triclinic CsGeTaS5 (space group P-1) | HSE06 hybrid DFT | cell length a: 7.071 Å | b lattice parameter: 7.940 Å | lattice parameter c: 9.555 Å | crystallographic density Dx: 3.922 g/cc | mean NN distance: 2.417 Å | minimum interatomic distance: 2.189 Å [experimental value: a = 7.012, b = 7.202, c = 9.267 Å (cell quoted from ICSD entry 417875, on the paper's own axes), density 4.363 g/cm³ (triclinic, calculated from X-ray cell)]
BeSO4 (space group I-4) | r2SCAN0 | cell length a: 4.493 Å | lattice parameter c: 6.877 Å [experimental value: a = 4.493, c = 6.894 Å (tetragonal)]
MgCdZnSe3 (space group Imm2), Fe substituting for Zn, 1 in 5 | r2SCAN meta-GGA | cell length a: 4.179 Å | b lattice parameter: 4.183 Å | lattice parameter c: 17.78 Å | mean distance between the dopant and its 4 nearest neighbours: 2.488 Å | volume change per atom: 0.118 %
monoclinic ZrTe2S6 (space group C2/m), (001) plane strained biaxially by -3% | r2SCAN+D3(BJ) | cell length a: 11.70 Å | b lattice parameter: 3.635 Å | lattice parameter c: 10.71 Å | crystallographic density Dx: 4.277 g/cc | mean NN distance: 2.598 Å | minimum distance from Zr to its nearest neighbors: 2.566 Å
hexagonal Ca5Ir3S12 (space group P-62m), uniaxial [1-100] strain of +0.8% | r2SCAN meta-GGA | cell length a: 11.30 Å | lattice parameter c: 3.704 Å | crystallographic density Dx: 4.737 g/cc | mean NN distance: 2.490 Å | minimum distance from Ca to its nearest neighbors: 2.753 Å | longest Ca–neighbour distance in the first coordination sphere: 2.935 Å
tetragonal BaZrO3 (space group I4/mcm), substitutional Hf impurity at the Zr site, site fraction 1/8 | r2SCAN meta-GGA | cell length a: 5.941 Å | lattice parameter c: 8.405 Å | mean distance between the dopant and its 6 nearest neighbours: 2.091 Å | volume change per atom: -0.229 %
hexagonal NbB2 | r2SCAN meta-GGA | cell length a: 3.101 Å | lattice parameter c: 3.325 Å | crystallographic density Dx: 6.866 g/cc | mean NN distance: 2.008 Å [experimental value: a = 3.089, c = 3.303 Å (ε, hexagonal), density 6.97 g/cm³ (hexagonal)]
K2BaCr2O8 (space group R-3m), V substituting for Cr, 1 in 4 | r2SCAN meta-GGA | cell length a: 5.730 Å | lattice parameter c: 21.61 Å | mean distance between the dopant and its 4 nearest neighbours: 1.712 Å | volume change per atom: 1.015 %